DFT results

| Compound | Symmetry | Case | Functional | Remark | V/N [A^3/atom] | experiment |
|---|---|---|---|---|---|---|
| Sr2MgTe3 | P-3m1 | P3m1 order with 33% unlike pairs | hybrid DFT (HSE06) | - | 33.4 | - |
| intermetallic RhCu12Ga3 | Pmm2 | - | DFT (r2SCAN) | - | 12.1 | - |
| cesium tin lead bromide (Cs4SnPb3Br12) | I4/m | - | hybrid DFT (HSE06) | - | 40.9 | - |
| intermetallic SrPdAuSn2 | P4/nmm | - | DFT (r2SCAN) | - | 24.1 | - |
| gold indium antimonide (Au4InSb3) | Cmmm | +0.75% equibiaxial strain in (010) | BEEF-vdW | - | 25.0 | - |
| technetium oxide (Tc2O3) | R-3c | spin-unpolarized | DFT (r2SCAN) | - | 10.2 | - |
| La3Y2Se6 | R-3m | - | r²SCAN+rVV10 | - | 28.3 | - |
| Rb3BrI2 | P-3m1 | - | HSE12 | - | 48.2 | - |
| scandium silicide (ScSi) | Pmmn | - | DFT (r2SCAN) | - | 18.9 | - |
| indium niobium oxide (In2Nb4O11) | R-3c | - | DFT (r2SCAN) | - | 12.6 | - |
| intermetallic Ag3Au3In | P6_3/m | - | DFT (r2SCAN) | - | 17.9 | - |
| InSb3O6 | P2_1 | - | r²SCAN+rVV10 | - | 17.1 | - |
| ordered ZnS0.5Se0.5 | I-42d | - | DFT (LDA) | - | 20.5 | - |
| Li7Cu | Cmmm | - | DFT (r2SCAN) | - | 18.2 | - |
| SbTiO3 | R3m | - | DFT (PBEsol) | - | 12.9 | - |
| Mn2ZrGe4O12 | P4/nbm | - | r²SCAN+U | - | 12.0 | - |
| EuHCl | P4/nmm | - | SevenNet-0 (machine-learned potential) | - | 18.9 | - |
| Ti6CoCuRh4 | I4/mmm | - | hybrid DFT (HSE06) | doubtful | 14.4 | - |
| intermetallic Pt5Au | P4/mmm | at 5 gigapascals | TPSS | - | 15.4 | - |
| Rh4Zn3Sn | P4/mmm | - | DFT (r2SCAN) | - | 14.1 | - |
| Mn6O7F5 | Amm2 | - | r²SCAN+U | - | 10.6 | - |
| intermetallic CrRh5 | P4/mmm | - | SevenNet-0 (machine-learned potential) | - | 14.0 | - |
| CuS2 | Pa-3 | - | DFT (r2SCAN) | - | 16.1 | volume = 16.17 Å³/atom (diffraction) |
| CdInPS | R3m | +2.4% uniaxial strain along [0001] | PET-OMAD-S (machine-learned potential) | - | 25.4 | - |
| NaSO2 | P2/c | - | DFT (r2SCAN) | - | 14.8 | volume = 15.05 Å³/atom (diffraction) |
| SbS2 | P21 | - | r²SCAN+rVV10 | - | 24.1 | - |
| intermetallic CaAcHg2 | Fm-3m | - | r²SCAN+rVV10 | - | 29.4 | - |
| wurtzite ZnO | P6_3mc | +2% [11-20] uniaxial strain | hybrid DFT (HSE06) | - | 12.0 | unstrained ZnO (P63mc): volume = 11.90 Å³/atom (298 K, diffraction) |
| LiCdCl3 | Pm-3m | - | CHGNet 0.3.0 (machine-learned potential) | - | 28.7 | - |
| intermetallic MgYCu2 | P6_3/mmc | - | DFT (PBEsol) | - | 18.1 | - |
| SrGe2I6 | C2/m | - | r²SCAN+rVV10 | - | 39.1 | - |
| tantalum zirconium vanadium nitride (Ta2ZrV2N5) | P3m1 | - | AM05 | - | 10.0 | - |